Calculated properties

At the r2SCAN level, Y3Mg7 (space group C2/m) shows an energy above the convex hull of 30 meV per atom, a cohesive energy per atom of 2.51 eV atom⁻¹, a total density of states (TDOS) at EF of 0.67 per eV per atom, a Sommerfeld constant without mass enhancement of 15.8 mJ/(mol K²) and a ρ_calc of 2.83 g cm⁻³. At the r2SCAN level, Ca3Y (space group R-3m) shows an energy above the convex hull of 65 meV per atom, a cohesive energy per atom of 2.53 eV atom⁻¹, a total density of states (TDOS) at EF of 1.00 per eV per atom, a Sommerfeld constant without mass enhancement of 9.44 mJ/(mol K²) and a ρ_calc of 2.16 g cm⁻³. According to r2SCAN, L12 TaIr3 (space group Pm-3m) has a V(300 K) of 14.90 A^3/atom, a ρ(300 K) of 21.11 g cm⁻³, a static-lattice bulk modulus of 350 GPa, a volumetric elastic modulus at 0 K of 347 GPa, a volumetric elastic modulus at 300 K of 342 GPa and a constant-pressure heat capacity at 300 K of 97.6 J/(mol K). In experiments on TaIr3 (Pm-3m), the volume is 14.70 Å³/atom (diffraction) and the density is 20.6 g/cm³ (approximate). According to r2SCAN, Ba5Pb4SbO15 (space group C2/m) has an energy above the convex hull of 1 meV per atom, a cohesive energy per atom of 4.69 eV atom⁻¹, a total density of states (TDOS) at EF of 0.05 per eV per atom, a Sommerfeld constant without mass enhancement of 3.0 mJ/(mol K²), a ρ_calc of 7.97 g cm⁻³ and a ΔEf with SOC of -1.983 eV atom⁻¹. According to r2SCAN, V3IrPt2 (space group P4/mmm) has an energy above the convex hull of 41 meV per atom, a cohesive energy per atom of 6.03 eV atom⁻¹, a total density of states (TDOS) at EF of 0.67 per eV per atom, a Sommerfeld constant without mass enhancement of 9.42 mJ/(mol K²), a ρ_calc of 14.49 g cm⁻³ and a ΔEf with SOC of -0.610 eV atom⁻¹. According to PBEsol+DMFT, Ta2TiAlN2 (space group P4/nmm) has a Sommerfeld constant of 9.192 mJ/(mol K²). At the r2SCAN+U level, CuNiV4O12 (space group C2) shows a vibrational entropy at 50 K of 29 J/(mol K), a vibrational entropy at 100 K of 97 J/(mol K), a vibrational entropy at 200 K of 241 J/(mol K), a vibrational entropy at 298 K of 358 J/(mol K), a vibrational entropy at 600 K of 617 J/(mol K) and a vibrational entropy at 1000 K of 833 J/(mol K). According to PBEsol+DMFT, MgMn2P2 (space group P-3m1) has a Sommerfeld constant of 45.495 mJ/(mol K²). According to r2SCAN, SrCa2WO6 (space group R3) has a vibrational entropy at 50 K of 16 J/(mol K), a vibrational entropy at 100 K of 56 J/(mol K), a vibrational entropy at 200 K of 141 J/(mol K), a vibrational entropy at 298 K of 213 J/(mol K), a vibrational entropy at 600 K of 366 J/(mol K) and a vibrational entropy at 1000 K of 488 J/(mol K). At the r2SCAN level, Th6TcPb2 (space group P-62m) shows an energy above the convex hull of 16 meV per atom, a cohesive energy per atom of 5.59 eV atom⁻¹, a total density of states (TDOS) at EF of 0.94 per eV per atom, a Sommerfeld constant without mass enhancement of 20.07 mJ/(mol K²), a ρ_calc of 11.79 g cm⁻³ and a ΔEf with SOC of -0.332 eV atom⁻¹. According to PBEsol+DMFT, Nb3ZnIn2 (space group P4/mmm) has a Sommerfeld constant of 7.260 mJ/(mol K²). At the r2SCAN+U level, ZnAlVO4 (space group Imma) shows a Cv (T = 50 K) of 9.8 J/(mol K), a Cv (T = 100 K) of 37.1 J/(mol K), a Cv (T = 200 K) of 92.4 J/(mol K), a Cv (T = 298 K) of 125.3 J/(mol K), a Cv (T = 600 K) of 159.6 J/(mol K) and a Cv (T = 1000 K) of 168.7 J/(mol K). At the r2SCAN+rVV10 level, amorphous (HfO2)0.883(Al2O3)0.084(La2O3)0.034 (remark: a learned potential made the glass) shows a phonon entropy Sph (T = 300 K) of 2.39 k_B per atom and a vibrational zero-point energy of 69.5 meV per atom. According to PBEsol+DMFT, MgNi4P2 (space group R-3m) has a Sommerfeld constant of 11.515 mJ/(mol K²). According to PBEsol+DMFT, Rh4Ni3Sn (space group I4/mmm) has a Sommerfeld constant of 43.632 mJ/(mol K²). At the r2SCAN+rVV10 level, Cs3GaSe3 (space group P2_1/c) shows a vibrational entropy at 50 K of 84.0 J/(mol K), a vibrational entropy at 100 K of 170.1 J/(mol K), a vibrational entropy at 200 K of 278.6 J/(mol K), a vibrational entropy at 298 K of 345.1 J/(mol K), a vibrational entropy at 600 K of 465.5 J/(mol K) and a vibrational entropy at 1000 K of 554.4 J/(mol K). At the r2SCAN+rVV10 level, AgCrTe2 (space group R3m) shows a vibrational entropy at 50 K of 31.6 J/(mol K), a vibrational entropy at 100 K of 73.6 J/(mol K), a vibrational entropy at 200 K of 132.4 J/(mol K), a vibrational entropy at 298 K of 170.4 J/(mol K), a vibrational entropy at 600 K of 238.4 J/(mol K) and a vibrational entropy at 1000 K of 289.2 J/(mol K). At the PBEsol+DMFT level, SrMn2Al9 (space group P6/mmm) shows a Sommerfeld constant of 72.28 mJ/(mol K²). According to r2SCAN, V3CrRh6 (space group P2_1/m) has an energy above the convex hull of 31 meV per atom, a cohesive energy per atom of 5.37 eV atom⁻¹, a total density of states (TDOS) at EF of 0.66 per eV per atom, a Sommerfeld constant without mass enhancement of 15.6 mJ/(mol K²) and a ρ_calc of 10.12 g cm⁻³. According to r2SCAN, VMnRuGe (space group F-43m) has an energy above the convex hull of 76 meV per atom, a cohesive energy per atom of 4.81 eV atom⁻¹, a total density of states (TDOS) at EF of 0.14 per eV per atom, a Sommerfeld constant without mass enhancement of 1.32 mJ/(mol K²) and a ρ_calc of 9.27 g cm⁻³. At the PBEsol+DMFT level, Ta5NbSi4 (space group P4/m) shows a Sommerfeld constant of 15.71 mJ/(mol K²). According to r2SCAN, GdSi (space group Pnma) has an energy above the convex hull of 13 meV per atom, a cohesive energy per atom of 5.18 eV atom⁻¹, a total density of states (TDOS) at EF of 0.32 per eV per atom, a Sommerfeld constant without mass enhancement of 1.48 mJ/(mol K²) and a ρ_calc of 6.89 g cm⁻³. As measured, it has a density of 6.976 g/cm³ (X-ray). According to r2SCAN, ZnGaAl5 (space group P4/mmm) has an energy above the convex hull of 100 meV per atom, a cohesive energy per atom of 3.08 eV atom⁻¹, a total density of states (TDOS) at EF of 0.37 per eV per atom, a Sommerfeld constant without mass enhancement of 6.09 mJ/(mol K²) and a ρ_calc of 3.76 g cm⁻³. According to r2SCAN+U, SrBiMnFeO6 (space group R3) has a Cv (T = 50 K) of 34 J/(mol K), a Cv (T = 100 K) of 87 J/(mol K), a Cv (T = 200 K) of 164 J/(mol K), a Cv (T = 298 K) of 201 J/(mol K), a Cv (T = 600 K) of 235 J/(mol K) and a Cv (T = 1000 K) of 244 J/(mol K).